DFT results

With PET-OMAD-S (machine-learned potential), we obtain for YInSc$_{2}$N$_{4}$ in P2/m a lowest optical phonon frequency at Γ (imaginary shown as negative) of 116.5 cm-1, a mean linear thermal expansivity at room temperature of 9.425 10⁻⁶/K, a Grüneisen parameter at room temperature of 1.882, a Cp (300 K) of 163.52 J/(mol K) and an entropy S at T = 298.15 K of 156.96 J/(mol K).

With r2SCAN, we obtain for In$_{4}$RhNiBa$_{2}$ in Amm2 an E_above_hull of 48 meV atom⁻¹, a cohesion energy of 3.46 eV/atom, a DOS at the Fermi level of 0.50 per eV per atom, a bare electronic specific heat coefficient γ of 9.44 mJ/(mol K²) and a volumetric mass density of 7.14 g/cm3.

Calculations on PdIrSr$_{2}$N$_{2}$ in Pmmm with PBEsol+DMFT yield an electronic specific heat coefficient of 7.830 mJ/(mol K²).

With r2SCAN, we obtain for Zn$_{3}$AuHf$_{4}$ in Pmm2 an E_above_hull of 52 meV atom⁻¹, a cohesion energy of 4.45 eV/atom, a DOS at the Fermi level of 0.71 per eV per atom, a bare electronic specific heat coefficient γ of 13.36 mJ/(mol K²), a volumetric mass density of 12.43 g/cm3 and a formation energy per atom including spin-orbit coupling of -0.304 eV/atom.

With r2SCAN+rVV10, we obtain for Hg$_{3}$Rb$_{2}$Se$_{4}$ in Ibam a vib. entropy (50 K) of 126.0 J/(mol K), a vib. entropy (100 K) of 242.1 J/(mol K), a vib. entropy (200 K) of 382.5 J/(mol K), a vib. entropy (298 K) of 468.9 J/(mol K), a vib. entropy (600 K) of 624.6 J/(mol K) and a vib. entropy (1000 K) of 738.9 J/(mol K).

With r2SCAN, we obtain for Sn$_{2}$ScLa$_{3}$ in Immm an E_above_hull of 41 meV atom⁻¹, a cohesion energy of 4.44 eV/atom, a DOS at the Fermi level of 0.71 per eV per atom, a bare electronic specific heat coefficient γ of 10.08 mJ/(mol K²), a volumetric mass density of 6.00 g/cm3 and a formation energy per atom including spin-orbit coupling of -0.721 eV/atom.

Calculations on wolframite-type NbGaO$_{4}$ with r2SCAN yield a vib. entropy (50 K) of 4.2 J/(mol K), a vib. entropy (100 K) of 19.8 J/(mol K), a vib. entropy (200 K) of 61.8 J/(mol K), a vib. entropy (298 K) of 101.4 J/(mol K), a vib. entropy (600 K) of 189.6 J/(mol K) and a vib. entropy (1000 K) of 261.6 J/(mol K).

Calculations on ordered Hf$_{2}$TiSi$_{1.5}$Ge$_{0.5}$ in Amm2 with PBEsol+DMFT yield an electronic specific heat coefficient of 11.035 mJ/(mol K²).

Calculations on Sr2LaCu4O8 in Cmmm with r2SCAN yield an E_above_hull of 23 meV atom⁻¹, a cohesion energy of 4.93 eV/atom, a DOS at the Fermi level of 0.15 per eV per atom, a bare electronic specific heat coefficient γ of 5.2 mJ/(mol K²) and a volumetric mass density of 5.85 g/cm3.

Calculations on Pd$_{4}$Co$_{3}$ in C2/m with r2SCAN yield an E_above_hull of 56 meV atom⁻¹, a cohesion energy of 4.33 eV/atom, a DOS at the Fermi level of 0.68 per eV per atom, a bare electronic specific heat coefficient γ of 11.27 mJ/(mol K²) and a volumetric mass density of 10.57 g/cm3.

With r2SCAN+rVV10, we obtain for BiBa$_{6}$Te$_{2}$I$_{3}$ in C2/m an E_above_hull of 0.0 meV atom⁻¹, a cohesion energy of 3.89 eV/atom, a DOS at the Fermi level of 0.38 per eV per atom, a bare electronic specific heat coefficient γ of 10.8 mJ/(mol K²), a volumetric mass density of 5.33 g/cm3 and a formation energy per atom including spin-orbit coupling of -1.776 eV/atom.

With r2SCAN, we obtain for AgZrB in R3m an E_above_hull of 83 meV atom⁻¹, a cohesion energy of 5.41 eV/atom, a DOS at the Fermi level of 0.37 per eV per atom, a bare electronic specific heat coefficient γ of 2.58 mJ/(mol K²) and a volumetric mass density of 7.67 g/cm3.

Calculations on the NiFeSe$_{4}$ (001) surface in P2$_{1}$/c (d$_{slab}$ = 11.5 Å) with PBEsol+DMFT yield an electronic specific heat coefficient of 17.406 mJ/(mol K²).

Calculations on GaFe$_{5}$Ta$_{2}$B$_{2}$ in P4/mbm with r2SCAN yield an E_above_hull of 148 meV atom⁻¹, a cohesion energy of 5.71 eV/atom, a DOS at the Fermi level of 0.45 per eV per atom, a bare electronic specific heat coefficient γ of 10.6 mJ/(mol K²), a volumetric mass density of 11.01 g/cm3 and a formation energy per atom including spin-orbit coupling of -0.265 eV/atom.

With r2SCAN+U, we obtain for MgNiSnO4 in Imma a constant-volume heat capacity (Cv, 50 K) of 12.6 J/(mol K), a constant-volume heat capacity (Cv, 100 K) of 43.4 J/(mol K), a constant-volume heat capacity (Cv, 200 K) of 100.8 J/(mol K), a constant-volume heat capacity (Cv, 298 K) of 131.6 J/(mol K), a constant-volume heat capacity (Cv, 600 K) of 161.7 J/(mol K) and a constant-volume heat capacity (Cv, 1000 K) of 170.1 J/(mol K).

Calculations on SnAlMo$_{6}$ in Pm-3 with PET-OMAD-S (machine-learned potential) yield a mean linear thermal expansivity at room temperature of 6.138 10⁻⁶/K, a Grüneisen parameter at room temperature of 1.711, a Cp (300 K) of 184.24 J/(mol K) and an entropy S at T = 298.15 K of 217.68 J/(mol K).

With r2SCAN, we obtain for Ga$_{3}$Pd$_{12}$W in P4/mmm an E_above_hull of 40 meV atom⁻¹, a cohesion energy of 4.47 eV/atom, a DOS at the Fermi level of 0.48 per eV per atom, a bare electronic specific heat coefficient γ of 18.2 mJ/(mol K²), a volumetric mass density of 11.76 g/cm3 and a formation energy per atom including spin-orbit coupling of -0.364 eV/atom.

With r2SCAN+rVV10, harmonic, at constant volume, we obtain for PdSbAs in P213 an isochoric heat capacity at 298 K from r2SCAN harmonic lattice dynamics of 70.8 J/(mol K).

With r2SCAN+rVV10, we obtain for In8SbAs7 in F-43m a vib. entropy (50 K) of 106 J/(mol K), a vib. entropy (100 K) of 254 J/(mol K), a vib. entropy (200 K) of 478 J/(mol K), a vib. entropy (298 K) of 627 J/(mol K), a vib. entropy (600 K) of 899 J/(mol K) and a vib. entropy (1000 K) of 1101 J/(mol K).

With PBEsol, we obtain for Al$_{5}$Mo in P6$_{3}$22 a lowest optical phonon frequency at Γ (imaginary shown as negative) of 148.6 cm-1, a mean linear thermal expansivity at room temperature of 10.32 10⁻⁶/K, a linear thermal expansion coefficient perpendicular to the c axis at room temperature of 10.79 10⁻⁶/K, a linear thermal expansivity along c at room temperature of 9.401 10⁻⁶/K, a Grüneisen parameter at room temperature of 1.627 and a Cp (300 K) of 134.28 J/(mol K).

Calculations on Cu$_{2}$As in Fm-3m with PBEsol yield a lowest optical phonon frequency at Γ (imaginary shown as negative) of 135.4 cm-1, a Cp (300 K) of 74.52 J/(mol K) and an entropy S at T = 298.15 K of 117.33 J/(mol K).

Calculations on PtRu3 in Pm-3m (on the lattice of PtCu3) with PBEsol+DMFT yield an electronic specific heat coefficient of 10.496 mJ/(mol K²).

Calculations on Ba$_{3}$GeO in R-3c with r2SCAN+rVV10, harmonic yield a band-edge frequency ratio f$_{upper}$/f$_{lower}$ of the first phononic bandgap calculated with r2SCAN (1 if no gap exists) of 1.18, a zero-point energy (r2SCAN) of 21.6 meV atom⁻¹ and a phonon entropy at 298 K calculated with r2SCAN of 227.0 J/(mol K).

With r2SCAN, we obtain for Cu$_{13}$Ni$_{3}$ in Amm2 an E_above_hull of 27 meV atom⁻¹, a cohesion energy of 4.01 eV/atom, a DOS at the Fermi level of 0.45 per eV per atom, a bare electronic specific heat coefficient γ of 17.1 mJ/(mol K²) and a volumetric mass density of 9.27 g/cm3.

As measured, NbGe2 (P6222) has a Sommerfeld coefficient of 7.35 mJ/(mol K²) (by heat capacity, on a single crystal). With r2SCAN, we obtain for CrSi2-type NbGe$_{2}$ a Δ$_{SC}$ of 0.91 meV, a relative spread of the superconducting gap of 22 %, a London penetration depth λ$_{L}$ of 74 nm, a coherence length in the superconducting state of 49 nm, a γ (with electron-phonon mass enhancement) of 6.8 mJ/(K² mol of formula units) and a N_↑(E$_{F}$) + N_↓(E$_{F}$) of 0.57 per eV per atom.

With r2SCAN, we obtain for Pd$_{2}$Y$_{2}$Si in C2/c an E_above_hull of 74 meV atom⁻¹, a cohesion energy of 5.15 eV/atom, a DOS at the Fermi level of 0.39 per eV per atom, a bare electronic specific heat coefficient γ of 4.60 mJ/(mol K²) and a volumetric mass density of 6.99 g/cm3.

Calculations on Rh$_{2}$CoMgC in P4/mmm with r2SCAN yield an E_above_hull of 38 meV atom⁻¹, a cohesion energy of 5.18 eV/atom, a DOS at the Fermi level of 0.38 per eV per atom, a bare electronic specific heat coefficient γ of 4.45 mJ/(mol K²) and a volumetric mass density of 8.06 g/cm3.

Calculations on Pt$_{3}$LaSe$_{4}$ in Pm-3n with r2SCAN, quasi-harmonic to first order, at constant pressure, with the electrons' part, if any yield a heat capacity at constant pressure at room temperature (r2SCAN) of 194.4 J/(mol K).

With r2SCAN, we obtain for IrMn$_{4}$Nb in F-43m an E_above_hull of 181 meV atom⁻¹, a cohesion energy of 4.50 eV/atom, a DOS at the Fermi level of 0.57 per eV per atom, a bare electronic specific heat coefficient γ of 8.04 mJ/(mol K²), a volumetric mass density of 10.14 g/cm3 and a formation energy per atom including spin-orbit coupling of -0.092 eV/atom.

With r2SCAN, we obtain for Zn$_{2}$Ru$_{2}$Cr in I4/mmm an E_above_hull of 100 meV atom⁻¹, a cohesion energy of 3.80 eV/atom, a DOS at the Fermi level of 0.80 per eV per atom, a bare electronic specific heat coefficient γ of 9.35 mJ/(mol K²) and a volumetric mass density of 9.63 g/cm3.

With r2SCAN, we obtain for Hf4PtGa in P4/mcc an E_above_hull of 33 meV atom⁻¹, a cohesion energy of 6.28 eV/atom, a DOS at the Fermi level of 1.01 per eV per atom, a bare electronic specific heat coefficient γ of 14.28 mJ/(mol K²), a volumetric mass density of 13.74 g/cm3 and a formation energy per atom including spin-orbit coupling of -0.628 eV/atom.

Calculations on NiCa$_{2}$Ge$_{2}$ in C2/m with r2SCAN yield an E_above_hull of 17 meV atom⁻¹, a cohesion energy of 3.95 eV/atom, a DOS at the Fermi level of 0.44 per eV per atom, a bare electronic specific heat coefficient γ of 5.15 mJ/(mol K²) and a volumetric mass density of 4.57 g/cm3.